Simulation summary

Q: What does r2SCAN give for Rb<sub>2</sub>CaMgH<sub>6</sub> in Fm-3m?
A: The magnetic moment is 0.00 μB/atom.

Q: What does DD-RSH-CAM give for HBO<sub>2</sub> in R3?
A: The calculated band gap is 11.12 eV.

Task: estimate the PBE result for the (100) surface plane of Ca<sub>4</sub>AsSbO in I4mm (6.8 Å film).
Answer: work function 3.44 eV

Q: What does r2SCAN give for α-quartz GeO2 in P3221?
A: The calculated band gap is 3.86 eV.
Measurements on GeO2 (P3221) find a band gap of 6.6 eV (hexagonal, quartz type).

Q: What does HSE06 give for wurtzite BeS in P6<sub>3</sub>mc?
A: The calculated least direct gap is 6.24 eV, the density is 2.38 g/cm³ and the energy above competing phases is 7 meV/atom.
In experiments on BeS (cubic, F-43m), the density is 2.36 g/cm³ (298 K).

Task: estimate the r2SCAN+U result for Pb2FeVO6 in Pm.
Answer: largest atomic moment 3.78 μB, magnetisation 0.00 T and lead of parallel spins over the best other order -82.8 meV per magnetic atom

Task: estimate the r2SCAN, from the optical spectrum result for Li<sub>2</sub>MgCd in F-43m.
Answer: plasma energy of the free electrons 7.14 eV

Q: What does r2SCAN give for fluorite-type CuAl2 in Fm-3m?
A: The resistivity at 300 K is 4.0 μΩ cm.
Experiment gives CuAl2 (I4/mcm) a resistivity of 6 μΩ cm.

Q: What does r2SCAN give for NiAs-type VTe?
A: The density is 6.46 g/cm³, the energy above competing phases is -72 meV/atom and the cohesive energy is 4.11 eV/atom.

Q: What does r2SCAN+rVV10 give for TaMoTe<sub>2</sub>Se<sub>2</sub> in P-6m2?
A: The density is 7.97 g/cm³, the energy above competing phases is 1 meV/atom, the cohesive energy is 4.75 eV/atom and the states at Fermi level is 0.36 per eV per atom.

Q: What does r2SCAN+rVV10 give for β-InSe in P6<sub>3</sub>/mmc?
A: The magnetic moment is 0.00 μB/atom.

Q: What does revTPSS give for Al<sub>2</sub>PAs in P3m1?
A: The volume is 21.7 Å³/atom.

Task: estimate the PBEsol result for TiNb<sub>2</sub>B<sub>6</sub> in R-3m (remark: doubtful).
Answer: density of states within about 0.4 eV of the Fermi level 0.252 states/eV per atom and energy of mixing from TiB2 and NbB2 in the P6/mmm structure -19.89 meV/atom

Q: What does PBEsol give for HfNbCN in P3m1 (remark: without LO-TO splitting)?
A: The highest zone-center phonon is 723 cm-1.

Task: estimate the r2SCAN+rVV10 result for CsSiPTe in P2<sub>1</sub>/c.
Answer: volume 30.6 Å³/atom

Q: What does r2SCAN+rVV10 give for K<sub>2</sub>CuNbS<sub>4</sub> in Fddd?
A: The volume is 25.6 Å³/atom.
In the lab, it shows a volume of 26.50 Å³/atom (diffraction).